Q: What does DFT-r2SCAN give for KBiW$_2$O$_8$ (C2/c, #15)?
A: The calculated least direct gap with spin-orbit coupling is 2.99 eV.

Task: estimate the OFR2 result for Ba$_2$MnMoO$_6$ (Fm-3m, #225) (under 10 GPa pressure) (remark: doubtful).
Answer: net magnetic moment 0.10 μB per atom

Experimentally, P (black phosphorus (orthorhombic), Cmce) has a band gap of 0.33 eV (4.4 K, scanning tunneling spectroscopy).
Task: estimate the DFT-HSE06 result for P (P2/m, #10).
Answer: calculated band gap 0.53 eV

Task: estimate the DFT-HSE06 result for holes in DyAs (Fm-3m).
Answer: Seebeck coefficient at 900 K (doping 1e+18 per cm³) -13 μV/K, Seebeck coefficient at 900 K (doping 1e+19 per cm³) -13 μV/K, Seebeck coefficient at 900 K (doping 1e+20 per cm³) -9 μV/K and Seebeck coefficient at 900 K (doping 1e+21 per cm³) 32 μV/K

Q: What does DFT-PBEsol give for NbCo8 (I4/mmm)?
A: The density is 9.467 g/cm³, the mean distance to the nearest neighbour is 2.401 Å, the lattice constant a is 7.503 Å, the lattice constant c is 3.517 Å and the mean distance from the Co site to its 12 nearest neighbours is 2.490 Å.

Task: estimate the r²SCAN with spin–orbit coupling result for SrSnP (P4/nmm, #129) (remark: The undoped crystal's own electrons and holes change the coefficient by 10 μV/K or more up to 10²¹ per cm³ at 300 K, up to 10²¹ at 600 K and up to 10²¹ at 900 K, and the second set's often at heavier doping and lower temperature too. Those values, of which some even have their sign reversed, hang on the overlap, and on giving electrons and holes the same relaxation time. r2SCAN can close a real gap. HSE06 gives these bands no gap).
Answer: undoped Seebeck coefficient with scattering by density of states (900 K) -14 μV/K

Q: What does DFT-r2SCAN give for TaZr2 (Cmmm)?
A: The density is 9.531 g/cm³, the mean distance to the nearest neighbour is 2.968 Å, the lattice constant a is 4.936 Å, the lattice constant b is 14.74 Å, the lattice constant c is 3.481 Å and the mean distance from the Zr site to its 8 nearest neighbours is 3.030 Å.

Q: What does r²SCAN+rVV10 give for Tl$_2$MnGeTe$_4$ (I-42m, #121)?
A: The mean Bader charge (Tl) is 0.48 e, the mean Bader charge (Mn) is 0.95 e, the mean Bader charge (Ge) is 0.43 e and the mean Bader charge (Te) is -0.59 e.

Task: estimate the DFT-r2SCAN result for Fe$_2$AlB$_2$ (111) (Cmmm, #65) (top layer B, then Fe).
Answer: outer atoms move out from slab middle (B) -0.06 Å

Task: estimate the DFT-HSE06 result for K3ZrSe3 (C2/m).
Answer: calculated band gap 1.04 eV

Q: What does DFT-r2SCAN give for Ba$_2$Pd$_6$ZnBi (C2/m, #12)?
A: The states at the Fermi level per eV per atom of its element (Ba 5d) is 0.23, the states at the Fermi level per eV per atom of its element (Pd 4d) is 0.31, the states at the Fermi level per eV per atom of its element (Zn 3d) is 0.011, the states at the Fermi level per eV per atom of its element (Bi 6s) is 0.039 and the states at the Fermi level per eV per atom of its element (Bi 6p) is 1.05.

Task: estimate the r²SCAN+rVV10 result for a neutral W vacancy defect in W$_2$SeS$_3$ (P-6m2, #187) (Wyck. 1b, frac. coords. 0 0 0.5, W-rich environment).
Answer: formation energy 5.53 eV

Q: What does DFT-PBEsol give for RbAgRuCl6 (P312)?
A: The net magnetic moment is 0.22 μB per atom.

Q: What does DFT-HSE06 give for CdSiAs$_2$ (Cm, #8) (remark: doubtful: it includes the strain energy of another functional's geometry)?
A: The energy relative to the I-42d order is 207.9 meV/atom.

Task: estimate the PET-OMAD-S (machine-learned potential) result for Mg2Hg2SSe3 (P3m1) (remark: without LO-TO splitting).
Answer: highest zone-center phonon frequency 338 cm⁻¹

Q: What does DFT-HSE06 give for YPt$_2$In (Fm-3m, #225)?
A: The density of states within about 0.2 eV of the Fermi level is 0.360 states/eV per atom and the mean Fermi velocity is 9.911 10⁵ m/s.

Q: What does r²SCAN+rVV10 give for Ba$_2$GaBi$_4$ (I4/mmm, #139)?
A: The mean Bader charge (Ba) is 1.21 e, the mean Bader charge (Ga) is -0.12 e and the mean Bader charge (Bi) is -0.57 e.

Task: estimate the r²SCAN+rVV10 result for Ba$_3$SbAs (P2$_1$/c, #14).
Answer: elastic constant (C11) 62.8 GPa, elastic constant (C12) 18.3 GPa, elastic constant (C13) 17.0 GPa, elastic constant (C22) 49.9 GPa, elastic constant (C23) 21.5 GPa and elastic constant (C33) 36.8 GPa

Q: What does DFT-r2SCAN give for ZrCu$_4$Zn$_5$ (P4/mmm, #123)?
A: The resistivity times mean free path along worst axis is 12.1 ×10⁻¹⁶ Ω m².

Task: estimate the r²SCAN+rVV10 shifted to the HSE06 gap result for Ba$_2$YGaTe$_5$ (Cmc2$_1$, #36).
Answer: calculated onset above band gap 0.15 eV, onset of direct absorption at 10 per μm 2.74 eV, direct absorption at 589 nm 4.8 per μm and efficiency of an ideal solar cell 0.5 μm thick by direct absorption 27.5 %

Task: estimate the r²SCAN+rVV10 shifted to the HSE06 gap result for Pb(IO3)2 (Pbcn).
Answer: refractive index at 589 nm (along a) 2.23, refractive index at 589 nm (along b) 2.28 and refractive index at 589 nm (along c) 2.25

Q: What does RPA@r²SCAN give for V2WMn2 (R-3m)?
A: The formation energy is -0.06 eV per atom.

Task: estimate the r²SCAN+rVV10 result for Rb$_2$Hg$_3$Sn$_2$S$_8$ (P2$_1$/c, #14).
Answer: bulk over shear modulus 2.23, longitudinal sound speed 2.59 km/s, transverse sound speed 1.37 km/s, mean sound speed 1.53 km/s, Debye temperature 148 K and minimum lattice thermal conductivity 0.31 W/(m K)

Q: What does DFT-r2SCAN give for langasite-type Ba$_3$Ga$_3$NbSi$_2$O$_{14}$?
A: The rms displacement at 298 K (Si, c) is 0.071 Å, the rms displacement at 298 K (Si, perpendicular to c) is 0.072 Å, the rms displacement at 298 K (O, c) is 0.092 Å and the rms displacement at 298 K (O, perpendicular to c) is 0.100 Å.

Q: What does DFT-HSE06 give for the P self-interstitial in Ga$_3$AlP$_4$ (P-43m, #215)?
A: The zero phonon line (hole capture at charge 0) is 1.25 eV and the relaxation energy (hole capture at charge 0) is 1.09 eV.

When Cu2ZnSnS4 (I-4) is measured, the thermal conductivity is 4.72 W/(m K) (300 K).
Q: What does Boltzmann equation in the hybrid HSE06 give for Cu2ZnSnS4 (Pmn21)?
A: The share of the lattice thermal conductivity that is tunnelling between modes at 300 K by the Boltzmann equation in HSE06 is 1.92 %, the ratio of the best direction's lattice thermal conductivity to the worst's at 300 K by the Boltzmann equation in HSE06 is 1.18, the lattice thermal conductivity in its worst direction at 300 K by the Boltzmann equation in HSE06 is 7.80 W/(m K), the mean width of the phonons, as a share of their frequency, in HSE06 at 300 K is 2.6 % and the mean lattice thermal conductivity in HSE06 at 300 K is 8.68 W/(m K).

Task: estimate the DFT-r2SCAN result for Rh2SiAs (Pmc21).
Answer: bulk modulus 190 GPa

Q: What does HSE06 with spin–orbit coupling give for NiN$_2$Se$_2$ (C2/m, #12)?
A: The undoped Seebeck coefficient with scattering by density of states (300 K) is 501 μV/K, the undoped Seebeck coefficient with scattering by density of states (600 K) is 273 μV/K and the undoped Seebeck coefficient with scattering by density of states (900 K) is 185 μV/K.

Q: What does r²SCAN+rVV10 give for C$_{13}$H$_{15}$CdI$_2$N$_5$ (P-1, #2)?
A: The mean Bader charge (Cd) is 1.00 e, the mean Bader charge (C) is 0.25 e, the mean Bader charge (N) is -0.85 e, the mean Bader charge (H) is 0.07 e and the mean Bader charge (I) is -0.54 e.

Q: What does DFT-r2SCAN give for LiInO$_2$ (I4$_1$/amd, #141) (remark: without LO-TO splitting)?
A: The highest zone-center phonon frequency is 562 cm⁻¹.

Q: What does rev-vdW-DF2 give for CdPb$_3$Zn$_2$O$_6$ (Cmm2, #35)?
A: The mean electron effective mass is 0.66 electron masses.

Q: What does DFT-r2SCAN give for Li$_4$SrSb$_2$ (R-3m, #166)?
A: The energy above hull is 0.0 meV/atom, the cohesive energy is 2.80 eV/atom, the density is 3.66 g/cm³ and the formation energy with spin-orbit coupling is -0.918 eV/atom.